When Hf4GeSi [I422] is calculated with r2SCAN, the K_0 is 144 GPa.
We ran r2SCAN on AlAu₃In [No. 11] and found that its K_0 is 88 GPa.
We ran r2SCAN on ε-iron monosilicide and found that its K_0 is 197 GPa. Measurements on it find a bulk modulus of 178 GPa (X-ray diffraction in a diamond anvil cell).
When Ga₅InSb₆ [No. 156] is calculated with PET-OMat-S+D3(BJ) (machine-learned potential), the K_0 is 48 GPa.